DFT results

Ca1 Cd2 P2 [P-3m1]
functional: PET-OMat-S (machine-learned potential)
mean κ_lat (T = 300 K): 2.553 W/(m·K)
κ_L perpendicular to c at 300 K: 2.726 W/(m·K)
κ_ph ∥ c at 300 K: 2.209 W/(m·K)
directionally averaged lattice thermal conductivity at 300 K without isotope scattering: 2.585 W/(m·K)

As2 S2 Ti1 [R-3m]
functional: isotropic Eliashberg theory in PBEsol
isotropic Migdal–Eliashberg critical temperature: 0.0 K

Ag2 Ba1 Se4 Si1 [I-42m]
functional: HSE06
calculated energy band gap: 1.2 eV
experiment: band gap 1.83 eV (tetragonal)

Bi1 Gd2 [P4/nmm]
functional: r2SCAN
density: 9.47 g/cm^3
E_hull (compound itself excluded from the hull): 43 meV atom⁻¹
atomization energy per atom: 4.21 eV per atom
density of states at the Fermi level: 0.48 per eV per atom

B2 S4 Ti3 Zr3 [P-6m2]
functional: r2SCAN
density: 5.08 g/cm^3
atomization energy per atom: 6.05 eV per atom
density of states at the Fermi level: 0.329 per eV per atom

Zn4S3Se [P3m1]
functional: PBE
softest optical mode frequency at q = 0 (negative if unstable): 45.51 1/cm

norbergite-type Fe3BO6
functional: r2SCAN+U
magnetization M: 0.0 μB per atom

La1 Nb1 O6 Sr1 V1 [Pc]
functional: r2SCAN
density: 6.11 g/cm^3
E_hull (compound itself excluded from the hull): -8 meV atom⁻¹
atomization energy per atom: 6.60 eV per atom

hexagonal diamond Si [P63/mmc], +0.5% uniaxial strain along [11-20]
functional: MACE-MPA-0 (machine-learned potential)
average volume per atom: 21 Å³/atom
experiment: unstrained Si (Fd-3m): volume 20.02 Å³/atom (diffraction)

MnGeTe3 [C2/m]
functional: r2SCAN
density: 5.60 g/cm^3
E_hull (compound itself excluded from the hull): 1 meV atom⁻¹
atomization energy per atom: 3.05 eV per atom
density of states at the Fermi level: 0.41 per eV per atom

LaIr2Si2 [I4/mmm]
functional: r2SCAN
average volume per atom: 18 Å³/atom
experiment: volume 17.18 Å³/atom (diffraction)

Fe2 O5 Si1 [I4_1/amd]
functional: r2SCAN+U
largest altermagnetic band splitting: 0.55 eV
stabilization energy of the best altermagnetic state over the best non-altermagnetic state: 14.6 meV per magnetic atom

beta-moly disilicide, neutral molybdenum-site vacancy (V_Mo), 27-atom cell
functional: PBE
avg. 1NN radial relaxation around the defect (+ outward, − inward): -0.054 angstrom
greatest distance moved by any host atom: 0.117 angstrom

C5 Si4 Zr1 [P3m1]
functional: PET-OMat-S (machine-learned potential)
remark: without LO-TO splitting
highest Γ-point phonon frequency: 868 1/cm

ordered In0.5Sc0.5N [P-4m2]
functional: PET-OMAD-S (machine-learned potential)
Voigt–Reuss–Hill shear modulus: 43.14 GPa
E_VRH: 117.1 GPa
elastic stiffness constant C11: 219.2 GPa
elastic stiffness constant C12: 75.52 GPa
elastic stiffness constant C13: 116.2 GPa
elastic stiffness constant C33: 173.9 GPa

elpasolite Rb2NaScF6
functional: HSE06
calculated energy band gap: 9.5 eV

La2MnCrO6 [C2/m]
functional: HSE06
calculated smallest direct gap: 2.98 eV

Cr1 K1 O6 Sn2 [P2/m]
functional: r2SCAN+U
remark: the magnetic order is undecided
magnetization M: 0.0 μB per atom

alpha-Bi2O3 [P21/c]
functional: r2SCAN+rVV10
magnetization M: 0.0 μB per atom

delta-hafnium mononitride, +1% uniaxial strain along [001]
functional: optB86b-vdW
N(E) within ~0.2 eV of E_F: 0.308 states/eV per atom
mean Fermi velocity ⟨v_F⟩: 10.70 10⁵ m/s
orientationally averaged unscreened plasma frequency: 9.175 eV
bare in-plane plasma frequency ω_p,ab: 9.223 eV
Drude ħω_p (c-axis component): 9.077 eV
(ρλ)_avg over directions: 6.569 10⁻¹⁶ Ω m²
experiment: HfN (Fm-3m): plasma energy 8.01 eV (film, 295 K, Drude-Lorentz fit to published optical spectra), plasma energy 7.3 eV (film, 295 K, Drude-Lorentz fit to published optical spectra)

Au2 La1 Lu1 O4 [C2/m]
functional: HSE06
average volume per atom: 18 Å³/atom

CuAl2-type Zr2Ni, on the lattice of Zr2Si
functional: PBEsol
phonon-limited basal-plane resistivity at 300 K: 89.25 micro-ohm cm
c-axis electron-phonon resistivity at 300 K: 101.5 micro-ohm cm
electron-phonon mass enhancement parameter λ: 0.762
electron mean free path (EMFP) at 300 K: 1.852 nm

Cd1 Te3 Y4 [Pm-3m]
functional: r2SCAN+rVV10
heat of formation: -1.2 eV per atom

zinc-blende indium(III) antimonide [F-43m], +0.8% uniaxial strain along [111]
functional: LDA
average volume per atom: 34 Å³/atom
experiment: unstrained InSb (F-43m): volume 33.85 Å³/atom (diffraction)

ordered Cs0.5Rb0.5Cl [P4/mmm]
functional: PET-OMat-S (machine-learned potential)
remark: without LO-TO splitting
highest Γ-point phonon frequency: 119 1/cm

sodium hexafluorobismuthate (NaBiF6) [R-3]
functional: r2SCAN
density: 4.58 g/cm^3
E_hull (compound itself excluded from the hull): -79 meV atom⁻¹
atomization energy per atom: 3.42 eV per atom

stishovite (SiO2) [P42/mnm]
functional: LDA
remark: doubtful: it includes the strain energy of another functional's geometry
energy per atom referenced to the P6222 structure: -106.0 meV atom⁻¹

ordered In0.5Al0.5P [P-4m2]
functional: GLLB-SC
electron effective mass m*: 0.37 m_e

Ba1 O9 Si3 Ti1 [P-6c2], -1% biaxial strain in the (10-10) plane
functional: PBEsol
average volume per atom: 13 Å³/atom
experiment: unstrained Ba1 O9 Si3 Ti1 (P-6c2): volume 13.31 Å³/atom (diffraction)

Hf1 In1 O6 Tl1 Zr1 [Cm]
functional: MACE-MPA-0 (machine-learned potential)
average volume per atom: 21 Å³/atom

Cl2 O2 Ta1 [P-1]
functional: r2SCAN+rVV10
density: 5.17 g/cm^3
E_hull (compound itself excluded from the hull): 19 meV atom⁻¹
atomization energy per atom: 5.51 eV per atom

Au1 N1 Rb1 Te1 U1 [P4/nmm]
functional: r2SCAN
density: 8.56 g/cm^3
E_hull (compound itself excluded from the hull): 46 meV atom⁻¹
atomization energy per atom: 4.50 eV per atom
density of states at the Fermi level: 0.37 per eV per atom